We ran r²SCAN on HfV2Ga4 (space group I4/mmm) (remark: without LO-TO splitting) and found that its highest-frequency Γ mode without LO–TO splitting is 308 1/cm. When CoF3 (space group P4/mbm) is calculated with r2SCAN+U (remark: has imaginary modes; without LO-TO splitting), the highest-frequency Γ mode without LO–TO splitting is 630 1/cm. We ran SevenNet-0 (machine-learned potential) on TiPdGe (space group P-6m2) (remark: without LO-TO splitting) and found that its highest-frequency Γ mode without LO–TO splitting is 193 1/cm. We ran PBE0 on Be2HgSSe2 (space group Cmc21) (remark: without LO-TO splitting) and found that its highest-frequency Γ mode without LO–TO splitting is 533 1/cm. We ran GGA-PBEsol on Hg2ZnSeTe2 (space group Imm2) (remark: without LO-TO splitting) and found that its highest-frequency Γ mode without LO–TO splitting is 178 1/cm. When MgBeZn2Te4 (space group P3m1) is calculated with PET-MAD-S 1.6 (machine-learned potential) (remark: without LO-TO splitting), the highest-frequency Γ mode without LO–TO splitting is 457 1/cm. When ZrTaIr6 (space group P4/mmm) is calculated with PET-MAD-S 1.6 (machine-learned potential) (remark: without LO-TO splitting), the highest-frequency Γ mode without LO–TO splitting is 219 1/cm. When NaLiZrSe3 (space group C2/m) (+1.6% biaxial strain in the (001) plane) is calculated with GGA-PBEsol (remark: without LO-TO splitting), the highest-frequency Γ mode without LO–TO splitting is 273 1/cm. When ZrNb2CN2 (space group I4/mmm) is calculated with MACE-MPA-0 (machine-learned potential) (remark: without LO-TO splitting), the highest-frequency Γ mode without LO–TO splitting is 544 1/cm. We ran r²SCAN on Ba2CaSnTe4 (space group P2/m) (remark: without LO-TO splitting) and found that its highest-frequency Γ mode without LO–TO splitting is 168 1/cm. When LuScO2 (space group R-3m) is calculated with r²SCAN (remark: without LO-TO splitting), the highest-frequency Γ mode without LO–TO splitting is 651 1/cm. We ran r2SCAN+D3(BJ) on C10H10Br4 (space group P21/c) (at 6 GPa) (remark: without LO-TO splitting) and found that its highest-frequency Γ mode without LO–TO splitting is 3226 1/cm. When AgAcPH (space group P4/nmm) is calculated with SevenNet-0 (machine-learned potential) (remark: without LO-TO splitting), the highest-frequency Γ mode without LO–TO splitting is 912 1/cm. As measured, unstrained CN (Pbca) has a highest zone-centre phonon of 2340 cm⁻¹ (20 K, Raman spectroscopy). We ran PET-OMat-S (machine-learned potential) on CN (space group Pnnm) (-4.5% biaxial strain in the (010) plane) (remark: without LO-TO splitting) and found that its highest-frequency Γ mode without LO–TO splitting is 1452 1/cm. When Cu2HgGeSSe3 (space group Cm) is calculated with PET-MAD-S 1.6 (machine-learned potential) (remark: without LO-TO splitting), the highest-frequency Γ mode without LO–TO splitting is 316 1/cm. We ran PET-OMAD-S (machine-learned potential) on RhPdAs (space group P-62m) (remark: without LO-TO splitting) and found that its highest-frequency Γ mode without LO–TO splitting is 258 1/cm. Experiment gives CaF2 (Fm-3m) a highest zone-centre phonon of 323 cm⁻¹ (fluorite, single crystal, 300 K, Raman spectroscopy). When fluorite CaF2 is calculated with r²SCAN (remark: without LO-TO splitting), the highest-frequency Γ mode without LO–TO splitting is 328 1/cm. We ran r²SCAN on Au6LiAg (space group Cmmm) (+0.75% uniaxial strain along [010]) (remark: without LO-TO splitting) and found that its highest-frequency Γ mode without LO–TO splitting is 270 1/cm. We ran r²SCAN on BaY3(BO3)4 (space group R32) (remark: without LO-TO splitting) and found that its highest-frequency Γ mode without LO–TO splitting is 1263 1/cm. We ran SevenNet-0 (machine-learned potential) on PtCo5Ni4 (space group P3m1) (remark: without LO-TO splitting) and found that its highest-frequency Γ mode without LO–TO splitting is 294 1/cm. When ZrNbO4 (space group Pmmm) is calculated with SevenNet-0 (machine-learned potential) (remark: without LO-TO splitting), the highest-frequency Γ mode without LO–TO splitting is 627 1/cm. When Rb2NaInI4 (space group P2/m) (-0.75% biaxial strain in the (100) plane) is calculated with r²SCAN (remark: without LO-TO splitting), the highest-frequency Γ mode without LO–TO splitting is 113 1/cm. We ran r²SCAN on Bi2O3 (space group Pbcn) (remark: without LO-TO splitting) and found that its highest-frequency Γ mode without LO–TO splitting is 584 1/cm. We ran r2SCAN+rVV10 on LaCuTe2 (space group P2/m) (remark: without LO-TO splitting) and found that its highest-frequency Γ mode without LO–TO splitting is 162 1/cm. When Na4VO4(OH) (space group Pnma) is calculated with r²SCAN (remark: without LO-TO splitting), the highest-frequency Γ mode without LO–TO splitting is 3777 1/cm. We ran PET-OMat-S (machine-learned potential) on MgHgZnSe3 (space group Pmm2) (remark: without LO-TO splitting) and found that its highest-frequency Γ mode without LO–TO splitting is 314 1/cm. When Co7Ni (space group Fm-3m) is calculated with EAM (force field) (remark: without LO-TO splitting), the highest-frequency Γ mode without LO–TO splitting is 318 1/cm. We ran PBEsol+U+SOC on ordered Cd0.25Zn0.75S0.25Te0.75 (space group R3m) (remark: without LO-TO splitting) and found that its highest-frequency Γ mode without LO–TO splitting is 258 1/cm. Measurements on unstrained SiC (3-layer polytype, F-43m) find a highest zone-centre phonon of 795 cm⁻¹ (Raman). We ran r²SCAN on 4H-SiC (space group P6_3mc) (+1% biaxial strain in the (10-10) plane) (remark: without LO-TO splitting) and found that its highest-frequency Γ mode without LO–TO splitting is 907 1/cm. We ran r²SCAN on KV5Se8 (space group Cm) (remark: without LO-TO splitting) and found that its highest-frequency Γ mode without LO–TO splitting is 307 1/cm. We ran PET-OMat-S (machine-learned potential) on Sn2C13Si (space group P3m1) (remark: without LO-TO splitting) and found that its highest-frequency Γ mode without LO–TO splitting is 1227 1/cm. Experimentally, BeSe (F-43m) has a highest zone-centre phonon of 501 cm⁻¹ (film, Raman scattering). We ran r²SCAN on B3 BeSe (+1% biaxial strain in the (001) plane, other dimensions held) (remark: without LO-TO splitting) and found that its highest-frequency Γ mode without LO–TO splitting is 483 1/cm.